DFT results

DFT-r2SCAN predicts that Nb3CoB7 (Cmcm, No. 63) has a Nb 4d orbital occupancy per atom of 4.1, a centroid of the occupied Nb 4d PDOS (EF = 0) of -4.32 eV, a Co 3d orbital occupancy per atom of 7.8, a centroid of the occupied Co 3d PDOS (EF = 0) of -2.97 eV, a B 2p orbital occupancy per atom of 2.5 and a centroid of the occupied B 2p PDOS (EF = 0) of -6.12 eV.
r²SCAN+rVV10 gives CsNdCdTe3 (Cmcm, No. 63) a bulk-to-shear modulus ratio of 1.58, a longitudinal sound velocity of 2.61 km s⁻¹, a shear-wave speed cs of 1.53 km s⁻¹, an average acoustic velocity of 1.69 km s⁻¹, a characteristic Debye temperature Θ of 150 K and a κ_min of 0.28 W m-1 K-1.
r²SCAN+rVV10 predicts that melt-quenched amorphous Sb-Se (49 at.% Se, balance Sb) (remark: a learned potential made the glass) has a mass density of 5.466 g cm⁻³, a Young's modulus (Y) of 22.599 GPa, an average atomic coordination of 2.673, a mean bond length ⟨d⟩ of 2.707 Å and a formation energy per atom (E_form) of -0.123 eV atom⁻¹.
DFT-r2SCAN gives Ba2YNpO6 (C2/m) a hole mass 11° off the c-axis of 4.6 m0, a mh at 11° to the (100) plane normal of 23 m0 and a mh* (∥ b) of 40 m0.
DFT-r2SCAN gives La2Ni3Si (Fmmm, No. 69) a partial DOS of La 5d states at EF per eV and La atom of 0.53, a partial DOS of La 4f states at EF per eV and La atom of 0.063, a partial DOS of Ni 3d states at EF per eV and Ni atom of 0.47 and a partial DOS of Si 3p states at EF per eV and Si atom of 0.64.
r²SCAN + SOC predicts that Ag2CuTaTe4 (P-42m) has a thermopower of the undoped material at 600 K assuming DOS-proportional scattering of 892 μV/K and a thermopower of the undoped material at 900 K assuming DOS-proportional scattering of 599 μV/K.
HSEsol gives C15 ZrMo2 (Fd-3m, No. 227) a lattice parameter a of 7.513 Å. When it is measured, a = 7.589 Å.
DFT-r2SCAN gives PtCu2Au (P4/mmm, No. 123) an unscreened plasma energy of the conduction electrons of 6.50 eV, a minimum unscreened ħω_p over polarizations of 6.33 eV, a plasmonic FOM (−Re ε/Im ε) at 633 nm of 0.56, a solar absorptance of an opaque sample of 34 %, a luminous transmittance T_lum for a 10 nm thin film of 26 % and a hyperbolic bandwidth of 0.00 eV.
r²SCAN+rVV10 predicts that BaSn2S3 (P2_1/m, No. 11) has a C44 of 30.2 GPa, a C55 of 20.7 GPa, a C66 of 24.8 GPa, a C15 of -3.2 GPa, a C25 of 0.5 GPa and a C35 of 0.4 GPa.
DFT-r2SCAN gives In substituting for Cu in Cu2SiTe4 (P-42m) (1 in 8) a lattice parameter a of 6.015 Å, a unit-cell edge length c of 5.520 Å, an average distance from the dopant site to its 4 nearest neighbors of 2.798 Å and a volume change per atom of 3.059 %.
DFT-r2SCAN gives TiVFeCo (F-43m, No. 216) a cell volume per atom of 12.6 Å^3/atom.
PET-OMat-S (machine-learned potential) gives Ni3Li (Pmm2) a lowest optical phonon frequency at Γ (imaginary shown as negative) of 125.7 cm⁻¹.